DFT results

Cs$_{2}$Ag$_{2}$Br$_{5}$ (P4/mmm)
functional: r2SCAN+rVV10
real part of the dielectric function at 633 nm: 1.7
ε$_{2}$ at 633 nm: 0.72

La5AgS8 (I-4), electrons
functional: HSE06 + SOC
Seebeck coefficient at 900 K and a carrier concentration of 1e+18 cm⁻³: -621 uV/K
Seebeck coefficient at 900 K and a carrier concentration of 1e+19 cm⁻³: -424 uV/K
Seebeck coefficient at 900 K and a carrier concentration of 1e+20 cm⁻³: -237 uV/K
Seebeck coefficient at 900 K and a carrier concentration of 1e+21 cm⁻³: -108 uV/K

AuCl$_{3}$ (P2$_{1}$/c), uniaxially strained by -1.5% along [100]
functional: evGW0@r2SCAN
computed band gap: 3.99 eV

LaHfPO6 (P312)
functional: MACE-MPA-0 (machine-learned potential)
elastic tensor component C$_{44}$: 58.96 GPa
Poisson's ratio (Voigt–Reuss–Hill average): 0.316
longitudinal acoustic velocity (polycrystalline average): 5.801 km s⁻¹
isotropic aggregate V$_{S}$: 3.011 km s⁻¹
Debye temperature from elastic wave velocities: 429.2 K

Th2PuN5 (C2/c)
functional: DFT (r2SCAN)
distance to the convex hull: 60 meV per atom
cohesion energy: 6.31 eV/atom
mass density: 10.54 g/cm3
heat of formation with spin-orbit effects included: -1.495 eV/atom

CaPaCl$_{6}$ (R$\bar{3}$)
functional: r2SCAN+rVV10
magnetization M: 0.12 μ_B/atom

Na$_{3}$CoO$_{3}$ (P$\bar{1}$)
functional: r2SCAN+U
remark: without LO-TO splitting
highest Γ-point phonon frequency: 672 cm^-1

BaZn$_{2}$P$_{2}$ (P$\bar{3}$m1)
functional: DFT (r2SCAN)
atomic volume: 22.1 Å³/atom
lab value: BaZn2P2 (I4/mmm): volume = 21.37 Å³/atom (diffraction)